Computed values

## K3BiPu2Te6 (C2/m, #12)
r2SCAN+rVV10 results
energy above hull (E_hull): 3 meV/atom
cohesive energy of the solid: 3.52 eV/atom
D_calc: 5.97 g/cm³
formation enthalpy with spin-orbit coupling: -1.169 eV/atom

## In2Te3 (I41md, #109)
r2SCAN+rVV10 results
Pugh ratio (K/G): 2.06
longitudinal acoustic velocity: 2.23 km s⁻¹
transverse sound velocity: 1.21 km s⁻¹
mean sound velocity vm: 1.35 km s⁻¹
Debye temperature θD: 117 K
κ_min: 0.22 W/m-K
lab value: In2Te3 (F-43m): longitudinal speed of sound = 2.56 km/s, Debye temperature = 159 K (from elastic constants, from sound velocity)

## NaRa4B3N6 (Im-3m, #229)
r2SCAN results
ΔE(VB1–VB2): 0.00 eV

## AlNbVO6 (P42nm, #102)
r2SCAN+U results
average volume per atom: 10.1 Å³/atom

## Rb3CrF6 (Fm-3m, #225)
r2SCAN+U results
band gap pressure coefficient: 36.6 meV/GPa
calculated band-gap deformation potential dE_g/d ln V: -1.47 eV
calculated change in the smallest direct energy gap per unit volumetric strain: -1.47 eV
normalized volume derivative of the magnetic moment, (V/M)(dM/dV): 0.03
bulk modulus of elasticity: 40.1 GPa

## Ba2Nb2O7 (Cmcm)
r2SCANh results
average volume per atom: 14.6 Å³/atom

## Tl2PbNb2O7 (C2/m, #12)
HSE06 results
calculated Eg (direct): 3.42 eV
calculated Eg^SOC: 2.48 eV
calculated minimum direct band gap with spin-orbit coupling: 3.40 eV

## AgTeO4 (C2/c, #15)
r2SCAN results
electron DOS effective mass: 2.2 mₑ
effective density of states in the conduction band at 300 K: 8.3e+19 per cm³
E(next same-spin CB) − E(lowest CB): 0.21 eV
effective hole mass: 3.2 mₑ
DOS effective mass m*_DOS (holes): 8.7 mₑ
valence band effective density of states Nv at 300 K: 6.4e+20 per cm³